DFT results

According to r²SCAN+rVV10 with HSE06 band edges, a Sm substitutional on Pt in SnPt₂S₆ in C2/m (at the allowed chemical potentials that minimize its formation energy) (remark: further charges may be stable) has an E_form at the VBM (q = 0) of 2.38 eV and an E_form at the VBM (q = -1) of 2.88 eV.

According to r²SCAN+rVV10, Im-3m K(110) on P63/mmc InGaO3(0001) (remark: this method failed a lab check: work of separation) has a work per unit area to separate the interface into two free surfaces of 1.83 J m⁻².

At the r²SCANh level, cotunnite-type barium dibromide shows a calculated band gap Eg of 5.5 eV.

At the r²SCAN + spin-orbit coupling level, positive charge carriers (holes) in YBi(BO3)2 in No. 148 shows a Seebeck coefficient α for a doping density of 1e+18/cm³ at 600 K of 807 μV/K, a Seebeck coefficient α for a doping density of 1e+19/cm³ at 600 K of 608 μV/K, a Seebeck coefficient α for a doping density of 1e+20/cm³ at 600 K of 410 μV/K and a Seebeck coefficient α for a doping density of 1e+21/cm³ at 600 K of 213 μV/K.

According to Boltzmann equation in the hybrid HSE06, ZnHfN2 in No. 156 has a relative coherence contribution to the lattice thermal conductivity at 300 K (BTE, HSE06) of 2.04 %, a κph anisotropy ratio (max/min, 300 K, HSE06-BTE) of 1.16, a phonon thermal conductivity κph at 300 K in the direction of poorest heat conduction, calculated with HSE06 of 9.10 W/m-K, a HSE06 mean relative line width of the phonon modes at 300 K from the Peierls-Boltzmann equation of 2.91 % and an orientationally averaged κph at T = 300 K from the BTE with HSE06 force constants of 10.10 W/m-K.

At the r²SCAN level, SrCd2O3 in Cmmm shows a wavenumber of the lowest-lying optical phonon at the Brillouin zone centre (negative if imaginary) of -157.1 1/cm.

At the r²SCAN+rVV10 level, Sr3AuI3 in No. 11 shows an electron occupation of the 5d subshell per gold atom of 9.9, an occupied Au 5d band centre relative to EF of -4.91 eV, an electron occupation of the 5p subshell per iodine atom of 5.7 and an occupied I 5p band centre relative to EF of -4.41 eV.

At the r²SCAN level, BaPd2In9 in No. 191 shows a nearest-neighbour Pd–In distance of 2.60 angstrom and a nearest-neighbour Ba–In distance of 3.89 angstrom.

At the r²SCAN level, NiPdGa in No. 8 shows a L* value of 81, an a* of 1, a CIE 1976 b* coordinate of 6 and a chroma C* of 6.

According to r²SCAN-L, In3Al3As4P2 in No. 8 has an average electron effective mass of 0.12 m_e.

At the r²SCAN level, BeCdSi2As4 in I-4 (at 300 K) shows a frequency at 50% cumulative lattice thermal conductivity for 100 nm grains of 76 1/cm and a frequency at 90% cumulative lattice thermal conductivity for 100 nm grains of 164 1/cm.

At the r²SCAN + spin-orbit coupling level, holes in AlPO4 in P6222 (remark: The holes are so heavy that they may hop rather than move in bands, which the calculation assumes) shows a Seebeck coefficient α for a doping density of 1e+18/cm³ at 300 K of 799 μV/K, a Seebeck coefficient α for a doping density of 1e+19/cm³ at 300 K of 601 μV/K, a Seebeck coefficient α for a doping density of 1e+20/cm³ at 300 K of 403 μV/K and a Seebeck coefficient α for a doping density of 1e+21/cm³ at 300 K of 208 μV/K.

According to r²SCAN, SrPdGaSi2 in I-4m2 has a G-modulus of 42.8 GPa, a Young's modulus of elasticity of 111 GPa, a Poisson's coefficient ν of 0.30, a density ρ of 5.68 g/cm³, a bulk modulus −V(∂P/∂V) of 89.8 GPa and an A^U of 0.09.

According to r²SCAN+rVV10 shifted to the HSE06 gap, KBiHgBr6 in No. 149 has a direct absorption onset at α = 1 μm⁻¹ of 3.82 eV, a calculated absorption edge offset above Eg of 0.49 eV, a direct absorption onset at α = 10 μm⁻¹ of 4.41 eV, an α_dir(589 nm) of 0.00 per μm and a maximum theoretical PV efficiency for a 0.5-micrometer-thick absorber (direct absorption only) of 0.3 %.

According to r²SCAN+rVV10, Rb5KTe3 in No. 15 has a distance to the convex hull of 18 meV per atom, a cohesive energy of 2.59 eV per atom, a density ρ of 3.15 g/cm³ and a formation energy E_f calculated with spin–orbit coupling (SOC) of -1.185 eV per atom.

According to PBEsol, Ba4CaTe5 in No. 166 (+3% biaxial strain in the (0001) plane, other dimensions held) has an energy relative to the unstrained structure of 15.17 meV per atom and an avg. in-plane stress (+ = tension) of 1.970 GPa.

At the r²SCAN+U on a learned potential's paths level, Ba migration by the vacancy mechanism in double perovskite Ba2NiMoO6 in Fm-3m (charge: 2, path: the easiest) shows a migration barrier Em of 4.29 eV.

According to r²SCAN+rVV10, EuCd2As2 in No. 164 has a G-modulus of 32.6 GPa, a Young's modulus of elasticity of 82.2 GPa, a Poisson's coefficient ν of 0.26, a density ρ of 7.10 g/cm³, a bulk modulus −V(∂P/∂V) of 56.8 GPa and an A^U of 0.14. In the lab, it shows a bulk modulus of 60 GPa (powder, room-temperature synchrotron XRD in neon to 34.6 GPa).

At the r²SCAN level, Mg2Ag5 in C2/c shows a mean atomic volume of 18 Å3/atom.

At the r²SCAN level, Ruddlesden–Popper SrDy2Al2O7 shows a mean atomic volume of 11 Å3/atom.

According to r²SCAN with HSE06 band edges, an interstitial hydrogen atom (H(i)) in MgZnO2 in No. 166 (in the growth that favours it most) (remark: further charges may be stable) has an E_form at the VBM (q = +1) of -0.87 eV and an E_form at the VBM (q = -1) of 7.64 eV.

According to revTPSS, Zr4RuSi4 in No. 12 (+3.6% shear strain between [010] and [001]) has a N(E) within ~0.2 eV of EF of 0.477 states/eV per atom.

At the PBEsol level, monoclinic wolframite-type cupric tungstate(010) (11.0 Å film) (remark: not the ground state; doubtful: two programs disagree under PBEsol) shows a magnetic moment of 0.2 μB per atom.

According to r²SCAN, HfTeO5 in No. 15 has a pressure coefficient of the band gap dE_g/dP of 49.1 meV/GPa, a calculated volume deformation potential of the band gap aV of -10.3 eV, a calculated V(∂Eg^dir/∂V) of -11.3 eV and a bulk modulus −V(∂P/∂V) of 209 GPa.

At the r²SCAN+rVV10 level, Sc2TlC in P63/mmc shows a density ρ of 6.90 g/cm³, a decomposition energy (negative if stable) of -3 meV per atom, a cohesive energy of 5.28 eV per atom and a density of states at the Fermi energy of 0.24 per eV per atom.

According to r²SCAN, Sr3WN3 in P63/m has an interband imaginary permittivity ε″ at 3 eV of 4.0 and an interband imaginary permittivity ε″ at 5 eV of 4.5.

According to r²SCAN, Hg2VO3(PO4) in No. 8 has a hole effective mass at 24° from [101] of 0.83 m_e, an effective mass of holes in the b direction of 1.3 m_e and an effective mass of holes in the [10−1] direction of 6.8 m_e.

At the r²SCAN level, V2Sn in No. 139 shows an enthalpy of formation of -0.1 eV per atom.

According to r²SCAN, Nb4Ni2N in Fd-3m has a mean vibrational wavenumber of the Nb sublattice of 190 1/cm, a mean vibrational wavenumber of the Ni sublattice of 192 1/cm and a mean vibrational wavenumber of the N sublattice of 545 1/cm.

At the r²SCAN+U level, Co2V2O5(SeO3)2 in No. 11 shows an elastic constant C11 of 79.4 GPa, an elastic constant C12 of 31.3 GPa, an elastic constant C13 of 40.1 GPa, an elastic constant C22 of 128 GPa, an elastic constant C23 of 52.7 GPa and an elastic constant C33 of 139 GPa.

At the PBEsol + spin-orbit coupling level, TaTe3 in No. 63 shows a Tc with μ* = 0.10 of 0.43 K and a Tc with μ* = 0.16 of 0.00 K.

According to r²SCAN+U and HSE06, NiMnTi2O6 in No. 146 has a low-frequency dielectric constant of 19.